First-principles data

r2SCAN+U predicts that cesium sodium manganese oxide (Cs2NaMnO4) (space group P21/m) has an E_f of -1.82 eV per atom. r2SCAN meta-GGA gives Cr4InGeC2 (space group P-6m2) an orbital-resolved DOS at E_F for Cr 3d (eV⁻¹ per Cr atom) of 0.66, an orbital-resolved DOS at E_F for In 5s (eV⁻¹ per In atom) of 0.031, an orbital-resolved DOS at E_F for In 5p (eV⁻¹ per In atom) of 0.32, an orbital-resolved DOS at E_F for Ge 4s (eV⁻¹ per Ge atom) of 0.041, an orbital-resolved DOS at E_F for Ge 4p (eV⁻¹ per Ge atom) of 0.37 and an orbital-resolved DOS at E_F for C 2p (eV⁻¹ per C atom) of 0.080. HSE06 hybrid DFT gives francium vanadium molybdenum oxide (FrVMo2O8) (space group P-3m1) a magnitude of the largest V magnetic moment within atomic spheres of 1.50 μ_B. In the lab, Cu2O(SeO3) (cubic, P213) shows a bulk modulus of 74.8 GPa (quoted from earlier high-pressure experiment). r2SCAN meta-GGA gives monoclinic Cu2O(SeO3) a modulus of rigidity (G) of 29.5 GPa, a Young's modulus of 76.0 GPa, a Poisson ratio (ν) of 0.29, a density of 5.08 g cm⁻³, a bulk modulus of 58.0 GPa and an A_U of 0.51.